Calculated properties

Pd2Si (palladium silicide) in P4/nmm, no. 129 by r²SCAN → nearest neighbours (Pd–Si) 2.31 Å
Cu2ZnSnSe3S in P1, no. 1, interstitial H by r2SCAN with HSE06 band edges → transition level above valence band (+1/0) 0.90 eV, transition level below conduction band (+1/0) 0.01 eV, transition level above valence band (0/-1) 0.91 eV, transition level below conduction band (0/-1) 0.00 eV
Zn2SnSiAs4 in I-4, no. 82 by r²SCAN → gap slope with pressure 88.2 meV/GPa, calculated gap slope with log volume -6.08 eV, calculated least direct gap slope with log volume -6.08 eV, hydrostatic bulk modulus 68.9 GPa
CoNiAl in I4mm, no. 107 by GGA-PBEsol → formation energy -0.31 eV/atom
cubic Li2Te(111) covered by orthorhombic Ru5Si3(110) by r2SCAN+rVV10 → shortest distance across 2.47 Å, interface dipole 2.14 eV
Ti5Co4Rh in P4/mmm by r²SCAN (remark: metallic, and in good metals electrons carry most of the heat) → bulk over shear modulus 2.01, longitudinal sound speed 6.31 km/s, transverse sound speed 3.45 km/s, mean sound speed 3.85 km/s, Debye temperature 480 K, minimum lattice thermal conductivity 1.3 W/(m K)
BaB2GeO6 in R-3, no. 148, +1.5% uniaxial strain along [0001] by r2SCAN+D3(BJ) → lowest optical phonon at the zone centre (negative if imaginary) 104.5 cm⁻¹, mean electronic relative permittivity 3.093, long-wavelength refractive index (mean over directions) 1.759, birefringence (extraordinary less ordinary index) -0.084
α-Ti3SiC2(0001)/tetragonal AgAlS2(103) Schottky contact by r2SCAN+rVV10 with HSE06 band edges (remark: this method failed a lab check: a barrier's change between two metals on one substrate) → electron barrier 0.73 eV, hole barrier 2.46 eV
hexagonal BN(0001) covered by trigonal BaMg2Sb2(0001) by r2SCAN+rVV10 with HSE06 band edges → valence offset (film less substrate) 2.90 eV, conduction offset (film less substrate) -1.45 eV
Ba2Co(OH)6 in P2_1/c, no. 14 by r2SCAN+U → rms displacement along one axis at 298 K (Ba) 0.106 Å, rms displacement along one axis at 298 K (Co) 0.101 Å, rms displacement along one axis at 298 K (O) 0.121 Å, rms displacement along one axis at 298 K (H) 0.176 Å
SrCa2RhO6 in P2_1/c, no. 14 by r²SCAN → Neel temperature 16 K, mean field temperature 32 K, Curie Weiss temperature -49 K, magnon bandwidth 7.0 meV, fastest magnon speed 5.2 km/s, slowest magnon speed 0.85 km/s
Tl2Cu2NpS4 in C2/m, no. 12 by r²SCAN → other spins edge below the valence band top 0.17 eV, other spins edge above the conduction band bottom 0.77 eV
HfZrMo2Si2 in Cm, no. 8 by vdW-DF-cx → density of states within about 0.2 eV of the Fermi level 0.585 states/eV per atom
clausthalite (lead(II) selenide) by r2SCAN+rVV10 → elastic constant (C11) 139 GPa, elastic constant (C12) 12.4 GPa, elastic constant (C44) 17.9 GPa [measured: C11 117.8 GPa (cubic, single crystal, 298 K), C12 19.3 GPa (300 K), C44 15.9 GPa (300 K)]
IrPt2Ag in Pmmm, no. 47 by vdW-DF-cx → lowest optical phonon at the zone centre (negative if imaginary) 93.93 cm⁻¹
Ge3Te4 in R-3m, no. 166 by optB86b-vdW → magnetic moment 0.00 μB/atom
Tl2CeSe2Cl2 in I4/mmm by r2SCAN+rVV10 shifted to the HSE06 gap → refractive index at 589 nm (across c) 2.61, refractive index at 589 nm (along c) 2.71
Sc2Ru3Ga2 in C2/m, no. 12 by r²SCAN → mean interband ε2 from 800 to 2500 nm 39
Mg3MoN4 in Pmn2_1, no. 31, start: r²SCAN by G0W0@r2SCAN → least direct gap by G0W0 from r2SCAN 4.89 eV, excess of the least direct gap over the band gap by G0W0 from r2SCAN 0.07 eV
BaPt2Ge2 in Cmcm, no. 63 by r²SCAN → bulk modulus 64 GPa
La3BiPO in P2_1/m, no. 11 by r2SCAN+rVV10 → permittivity at 633 nm (ε1) 8.2, permittivity at 633 nm (ε2) 6.3
triclinic neodymium orthoborate by HSE (remark: 4f levels left out) → calculated least direct gap 6.91 eV
NaPrTe2 in Fd-3m, no. 227, Mg incorporated on the Pr sublattice by r2SCAN+rVV10 with HSE06 band edges (remark: further charges may be stable) → zero phonon line (electron capture at charge 0) 1.41 eV, relaxation energy (electron capture at charge 0) 0.55 eV, mean phonon energy (electron capture at charge 0) 14 meV, lower bound on the Huang Rhys factor (electron capture at charge 0) 37.7, classical barrier to nonradiative capture (electron capture at charge 0) 0.34 eV, emission peak if radiative (electron capture at charge 0) 0.86 eV
AlPS4 (aluminum thiophosphate) in I-4, no. 82 by GGA-PBEsol → lowest optical phonon at the zone centre (negative if imaginary) 101.0 cm⁻¹, mean electronic relative permittivity 5.495, long-wavelength refractive index (mean over directions) 2.344, birefringence (extraordinary less ordinary index) 0.037